{"compound": "perovskite lanthanum indium oxide (LaInO3)", "method": "PET-MAD corrected by r²SCAN, by thermodynamic integration", "heat of fusion by a potential corrected by DFT [kJ/mol]": 88.5, "ΔV_fus/V (interatomic potential with DFT correction) [%]": 9.7, "m.p. [K]": 1867, "lab value": "melting point 2153 K (two-colour pyrometer on the melt surface)"}